Values from experiment

By experiment, one obtains for VAgHgO4 (C2, Z = 4, 293 K, diffraction) a unit cell volume of 393 Å³.
By experiment, one obtains for ZrSiO4 (I41/amd, 24 atoms per cell, diffraction) a unit cell volume of 264 Å³.
Measurements on LiGa (cubic, Fd-3m, Z = 8) yield a unit cell volume of 239 Å³.
Measurements on Ni12P5 (tI34, I4/m, 34 atoms per cell) yield a unit cell volume of 379 Å³.
Measurements on Co2FeGe (Fm-3m, Z = 4, 298 K) yield a unit cell volume of 189 Å³.
By experiment, one obtains for MnSb2Pb5O11 (Cmcm, 76 atoms per cell, diffraction) a unit cell volume of 1140 Å³.
Measurements on PuGa2 (AlB2 type, P6/mmm, Z = 1) yield a unit cell volume of 64 Å³.
Measurements on PbSb2O6 (hexagonal, P-31m, 9 atoms per cell, X-ray diffraction) yield a unit cell volume of 131 Å³.